Simulation summary

hexagonal HfRuGe (hafnium ruthenium germanide) (space group P$\bar{6}$2m) was studied in r2SCAN meta-GGA, where its shortest Ru–Ge bond length equals 2.49 angstrom and its shortest Hf–Ge bond length equals 2.75 angstrom.

Within r2SCAN+rVV10, Pb$_2$ZrTiO$_6$ (110) [I4mm] [perovskite (100)] on a Co$_3$O$_4$ (100) [Fd$\bar{3}$m] substrate is found to have an interface separation energy of 2.31 J m⁻², a shortest interfacial contact distance of 1.78 angstrom and an interface dipole Δ of -0.28 eV.

an ErSi contact on O-terminated diamond (001) was studied in r2SCAN with HSE06 band edges (remark: this method failed its lab check; 4f levels left out), where its n-type Schottky barrier height equals 4.49 eV and its p-type Schottky barrier height equals 0.80 eV.

Within r2SCAN meta-GGA, hexagonal BaGa$_4$O$_7$ (barium gallium oxide) (space group P6$_3$/m) (temp. 300 K) is found to have a frequency at 50% cumulative lattice thermal conductivity of 55 cm⁻¹ and a frequency at 90% cumulative lattice thermal conductivity of 218 cm⁻¹.

Within r2SCAN meta-GGA, a two-dimensional crystal of 1T-niobium ditelluride (space group P$\bar{3}$m1) (2 layers thick) is found to have a work function of 4.73 eV.

cubic intermetallic SrFeAl$_3$ (space group Pm$\bar{3}$m) was studied in r2SCAN meta-GGA, where its CIE L* equals 74, its CIELAB a* equals -3, its b* (CIELAB color) equals 0.00 and its CIELAB chroma C* equals 3.

Within r2SCAN meta-GGA, Sr3LaAg4 (space group P4/mmm) is found to have a CIE L* of 72, a CIELAB a* of 0.00, a b* (CIELAB color) of -1 and a CIELAB chroma C* of 1.

Within a hybrid's calculation of manganese's light (HSE06 ΔSCF on r2SCAN+U's structure, scaled to measurement), hexagonal thallium magnesium fluoride (space group P6$_3$/mmc) is found to have a photon energy of Mn(II) emission of 2.23 eV.

La2MgNbO6 (space group R-3) was studied in r2SCAN meta-GGA, where its effective mass of holes in the a–b plane equals 8.3 mₑ and its c-axis hole effective mass equals 9.4 mₑ.

A Sb substitutional on Sn in tetragonal Zn$_2$SnSiP$_4$ (space group I$\bar{4}$) was studied in DD-RSH-CAM, where its donor level (+1/0) above E$_v$ equals 1.64 eV, its donor level (+1/0) below E$_c$ equals 0.39 eV and its acceptor level (0/-1) above E$_v$ equals 1.92 eV.

tetragonal K(IF$_5$)$_2$(HF$_2$) (space group I4/mcm) was studied in r2SCAN meta-GGA, where its bulk-to-shear modulus ratio equals 2.79, its speed of sound (longitudinal) equals 2.96 km s⁻¹, its shear-wave speed c$_s$ equals 1.45 km s⁻¹, its average sound velocity equals 1.63 km s⁻¹, its Debye temperature T$_D$ equals 193 K and its minimum lattice contribution to the thermal conductivity equals 0.52 W/(m·K).

rhombohedral CsK$_2$PuCl$_6$ (cesium potassium plutonium chloride) (space group R3) was studied in HSE06 hybrid DFT, where its computed E$_{gap}$ equals 3.77 eV.

hexagonal intermetallic La$_3$Mg$_3$IrAu$_2$ (space group P$\bar{6}$2m) was studied in r2SCAN meta-GGA, where its 11 component of the elastic stiffness tensor in Voigt notation equals 87.3 GPa, its 12 component of the elastic stiffness tensor in Voigt notation equals 48.2 GPa, its 13 component of the elastic stiffness tensor in Voigt notation equals 59.3 GPa, its 33 component of the elastic stiffness tensor in Voigt notation equals 88.9 GPa and its 44 component of the elastic stiffness tensor in Voigt notation equals 25.9 GPa.

Within r2SCAN meta-GGA, TbPt4In (space group F-43m, No. 216) is found to have a mean net atomic charge of Tb from Bader analysis of 1.75 e, a mean net atomic charge of Pt from Bader analysis of -0.61 e and a mean net atomic charge of In from Bader analysis of 0.70 e.

Within r2SCAN+U, monoclinic CaMoSbO$_6$ (space group C2/c) (temp. 300 K) is found to have a wavenumber below which modes carry 50% of the heat in a polycrystal with 100 nm grains of 75 cm⁻¹ and a wavenumber below which modes carry 90% of the heat in a polycrystal with 100 nm grains of 264 cm⁻¹.

Within r2SCAN meta-GGA, Sc2Ni2Zn (space group P4/m) is found to have a theoretical density of 5.75 g/cm³, a formation energy ΔE$_{cp}$ relative to the most competing phases of 62 meV atom⁻¹, an atomisation energy per atom of 4.20 eV per atom and an electronic density of states at the Fermi level N(E$_F$) of 0.65 per eV per atom.

Within r2SCAN meta-GGA, tetragonal intermetallic Ru$_4$PdAl$_5$ (space group P4/mmm) is found to have an atomic volume of 13.4 Å³ per atom.

monoclinic NaInCr$_2$O$_8$·2H$_2$O (space group C2/m) was studied in r2SCAN meta-GGA, where its main component V$_{zz}$ of the EFG tensor at Na equals -0.62 ×10²¹ V/m², its quadrupole asymmetry parameter for sodium equals 0.56, its abs(C$_Q$) for Na equals 1.57 MHz, its max. NQR freq. (Na) equals 0.825 MHz, its main component V$_{zz}$ of the EFG tensor at In equals -1.11 ×10²¹ V/m² and its quadrupole asymmetry parameter for indium equals 0.34.

Within PET-OMat-S (machine-learned potential), orthorhombic YGa$_3$N$_4$ (yttrium gallium nitride) (space group Pmm2) is found to have a G$_{VRH}$ of 60.93 GPa, a Hill-averaged Young's modulus of 159.7 GPa, a VRH Poisson's ratio of 0.310, a polycrystalline longitudinal sound velocity of 6.314 km s⁻¹, a transverse sound velocity v$_t$ of the polycrystalline aggregate of 3.312 km s⁻¹ and a θ$_D$^el of 466.2 K.

Within perturbation theory (r2SCAN), tetragonal tin diselenide (space group I$\bar{4}$2d) (temperature: 900, bands: hse06, carriers: holes, doping: 19) is found to have a high-frequency dielectric constant used as input to AMSET of 6.3.

Within r2SCAN with HSE06 band edges, Ti vacancy in Mg6TiO8 (space group Fm-3m) (remark: further charges may be stable) is found to have a transition level (-3/-4) above E$_v$ of 3.88 eV and a transition level (-3/-4) below E$_c$ of 1.59 eV.

Within r2SCAN+U and HSE06, monoclinic Ba$_3$Fe$_2$Ge$_4$O$_{14}$ (space group C2) is found to have a static dielectric constant κ of 13.0.

orthorhombic Mg$_3$MoN$_4$ (magnesium molybdenum nitride) (space group Pmn2$_1$) was studied in r2SCAN meta-GGA, where its Kurtz–Perry effective second-harmonic generation coefficient d$_{KP}$ equals 4.38 pm/V, its largest nonlinear optical coefficient d with fundamental and second harmonic polarised in the same direction equals 5.13 pm/V and its Miller's delta equals 0.075 pm/V.

Within r2SCAN meta-GGA, monoclinic KBeScF$_6$ (potassium beryllium scandium fluoride) (space group P2$_1$/m) is found to have an average QTAIM atomic volume of K of 17.6 Å^3, an average QTAIM atomic volume of Be of 1.3 Å^3, an average QTAIM atomic volume of Sc of 8.0 Å^3 and an average QTAIM atomic volume of F of 13.2 Å^3.